When monoclinic zirconium tantalum telluride (ZrTaTe4) (space group C2/m, No. 12) is calculated with r2SCAN+rVV10, the N(EF) with SOC is 0.48 per eV per atom. We ran r²SCAN on cubic radium platinum scandium oxide (Ra2PtScO6) (space group Fm-3m, No. 225) and found that its magnitude of ms(Pt) with SOC is 0.16 μB and its total spin magnetic moment with spin-orbit coupling is 0.53 μB per formula unit. We ran r²SCAN on hexagonal zirconium nickel arsenide (Zr6NiAs2) (space group P-62m, No. 189) and found that its Zr-4d N(EF) per eV per Zr atom is 0.87, its Ni-3d N(EF) per eV per Ni atom is 0.42, its As-4s N(EF) per eV per As atom is 0.010 and its As-4p N(EF) per eV per As atom is 0.089. When cubic SrTiO3(100) covered by α-Mg3Sb2(0001) is calculated with r2SCAN+rVV10 with HSE06 band edges, the ΔEv (Mg3Sb2 relative to SrTiO3) is 3.36 eV and the ΔEc (Mg3Sb2 relative to SrTiO3) is 0.538 eV. When trigonal hafnium zirconium selenide (Hf2ZrSe6) (space group P-31m, No. 162) is calculated with r2SCAN+D4, the V/N is 25.8 Å³ per atom. We ran r²SCAN on orthorhombic MgZr5Co6 intermetallic (space group Immm, No. 71) (remark: metallic, and in good metals electrons carry most of the heat) and found that its bulk-to-shear modulus ratio is 1.76, its compressional wave velocity is 5.62 km s⁻¹, its shear wave velocity is 3.19 km s⁻¹, its vm is 3.55 km s⁻¹, its T_Debye is 419 K and its lower limit of lattice thermal conductivity is 1.0 W/(m K). When Ac2ScGaO6 (space group Fm-3m) is calculated with r²SCAN, the E_above_hull is 18 meV/atom, the E_coh is 6.47 eV atom⁻¹, the D_calc is 8.52 g/cc and the formation energy with SOC is -3.369 eV atom⁻¹. In the lab, unstrained Ru (P63/mmc) shows a volume of 13.55 Å³/atom (diffraction). We ran PBEsol on hcp Ru (space group P63/mmc) (+0.8% biaxial strain in the (0001) plane) and found that its V/N is 13.5 Å³ per atom. When tetragonal Ag12GaSn3 intermetallic (space group P4/mmm, No. 123) is calculated with r²SCAN, the Ag-4d N(EF) per eV per Ag atom is 0.051, the Ga-4s N(EF) per eV per Ga atom is 0.11, the Ga-4p N(EF) per eV per Ga atom is 0.55, the Sn-5s N(EF) per eV per Sn atom is 0.089 and the Sn-5p N(EF) per eV per Sn atom is 0.58. We ran PBEsol on the (01-14) surface of trigonal NbV3Cr4Al4 intermetallic (space group P-3m1, No. 164) and found that its work function Φ is 4.62 eV. We ran r2SCAN+rVV10 on amorphous Hf55Al45 oxynitride with 50% N (remark: a learned potential made the glass) and found that its harmonic vibrational heat capacity per unit mass at 500 K is 0.397 J g⁻¹ K⁻¹ and its harmonic vibrational heat capacity per unit mass at 600 K is 0.414 J g⁻¹ K⁻¹. We ran rVV10 on trigonal TaMoSe2Te2 (space group P3m1, No. 156) (-1.6% biaxial strain in the (0001) plane) and found that its frequency of the lowest Γ-point optical mode (negative values denote imaginary frequencies) is 19.31 cm-1. We ran HSE06 on the (111) surface of cubic Cs2PoI6 (space group Fm-3m, No. 225) (CsI3 termination above Po, from the bulk band edges) and found that its surface electron affinity is 4.14 eV. We ran r²SCAN on SrNiGe2 (space group Cmcm) and found that its nearest-neighbour bond length d(Ni–Ge) is 2.38 angstrom and its nearest-neighbour bond length d(Sr–Ge) is 3.22 angstrom. When the (10-11) surface of hexagonal Ir2Al5 intermetallic (space group P63/mmc, No. 194) (Al termination above Al and 2 Ir) is calculated with r²SCAN, the work function Φ is 4.35 eV. We ran r²SCAN on a random solid solution of Cu2Hg0.5Mn0.5SiS4 (space group Pmn21, No. 31) and found that its V/N is 18.8 Å³ per atom.